With r2SCAN, we obtain for AlLu (space group No. 221) a bulk modulus B of 73 GPa.
Calculations on Mg2PdZn5 (space group I4/mmm) with r2SCAN yield a bulk modulus B of 86 GPa.
With MACE-MPA-0 (machine-learned potential), we obtain for W3Zr3C5 (space group No. 8) a bulk modulus B of 246 GPa.
With r2SCAN, we obtain for Hg2Ge2AsP3 (space group No. 5) a bulk modulus B of 71 GPa.
With r2SCAN+U, we obtain for HfV3O9 (space group C2) a bulk modulus B of 79 GPa.
Calculations on Ga4MnO8 (space group No. 12) with r2SCAN+U yield a bulk modulus B of 167 GPa.
With r2SCAN, we obtain for B2 AuMg a bulk modulus B of 92 GPa.
With r2SCAN+D3(BJ), we obtain for C7H6BrN3O4S2 (space group P1) a bulk modulus B of 19 GPa.
With r2SCAN+rVV10, we obtain for Mg2InBi (space group P21/m) a bulk modulus B of 42 GPa.
Calculations on Mg2LaCa (space group No. 225) with r2SCAN yield a bulk modulus B of 31 GPa.
With SevenNet-l3i5 (machine-learned potential), we obtain for Au3AsSe3 (space group No. 161) a bulk modulus B of 26 GPa.
With MACE-MPA-0 (machine-learned potential), we obtain for Ba3Ni (space group Cmmm) a bulk modulus B of 13 GPa.
With r2SCAN, we obtain for BeMn3Re2 (space group No. 63) a bulk modulus B of 179 GPa.
Calculations on ordered TaGe0.25Sn0.75 (space group No. 65) with PBEsol yield a bulk modulus B of 151 GPa.
With rVV10, Reuss's bound, as under hydrostatic pressure, we obtain for 1T-TiSe2 (space group P-3m1) a bulk modulus B of 36 GPa.
Calculations on Pt3Li (space group No. 221) with PET-OMat-S (machine-learned potential) yield a bulk modulus B of 191 GPa.
With r2SCAN, we obtain for Sn4PdLa2 (space group No. 38) a bulk modulus B of 65 GPa.
Calculations on Ga2Au2Mg2Sr (space group No. 166) with r2SCAN yield a bulk modulus B of 62 GPa.
With r2SCAN+rVV10, we obtain for Sn2Sb2Te4S (space group No. 164) a bulk modulus B of 36 GPa.
With MACE-MPA-0 (machine-learned potential), we obtain for GaAlSb2O8 (space group No. 8) a bulk modulus B of 156 GPa.
With LDA, we obtain for GaAl2PSb2 (space group P3m1) a bulk modulus B of 64 GPa.
Calculations on RhCoNi2Al4 (space group Amm2) with PET-OMat-S (machine-learned potential) yield a bulk modulus B of 166 GPa.
With optB86b-vdW, we obtain for ZnTe (space group F-43m) a bulk modulus B of 46 GPa. Measurements on ZnTe (F-43m) find a bulk modulus of 51 GPa.
With EAM (force field), we obtain for Au3Co (space group No. 221) (remark: not the ground state) a bulk modulus B of 180 GPa.